Computed values

* ZnO (zinc oxide) [R3m], uniaxial [0001] strain of +3%: GGA-PBEsol volume 11.9 Å³ per atom [experiment: unstrained ZnO (P63mc): volume 11.90 Å³/atom (293 K, diffraction)]
* Zr6C3N [C2]: GGA-PBEsol volume 15.1 Å³ per atom
* Sc2CrRu5B2 [P4/mbm]: r²SCAN volume 12.8 Å³ per atom
* RbHg3Cl7 [C2/m]: r2SCAN+rVV10 volume 27.1 Å³ per atom
* 1T-nickel ditelluride: r2SCAN+rVV10 volume 22.6 Å³ per atom [experiment: volume 22.94 Å³/atom (diffraction)]
* SrNiIrSn2 [I-4m2]: r²SCAN volume 22.2 Å³ per atom
* HfPdGa5 [P4/mmm]: r²SCAN volume 17.1 Å³ per atom
* Sr2Zn4Ga3Sn [P-4m2]: PET-MAD-S 1.6 (machine-learned potential) volume 21.0 Å³ per atom
* PbSi3 [P3m1]: PET-MAD-S 1.6 (machine-learned potential) volume 24.8 Å³ per atom
* ZnSe (zinc selenide), at a pressure of 2 GPa: r²SCAN volume 22.1 Å³ per atom [experiment: ZnSe (F-43m) at ambient pressure: volume 22.76 Å³/atom (diffraction)]
* B3N2P [I-4m2], at a pressure of 9 GPa: PET-MAD-S 1.6 (machine-learned potential) volume 7.3 Å³ per atom
* cubic dizirconium carbide [Fd-3m]: r²SCAN volume 17.5 Å³ per atom
* CTe2 [Cmce]: HSE06+D3 volume 37.4 Å³ per atom
* Sc3O2N [Immm]: r²SCAN volume 11.1 Å³ per atom
* LuScO3 (lutetium scandate) [Pnma]: r²SCAN volume 11.9 Å³ per atom
* PbHg2ZnS4 [R3m]: r2SCAN+rVV10 volume 25.7 Å³ per atom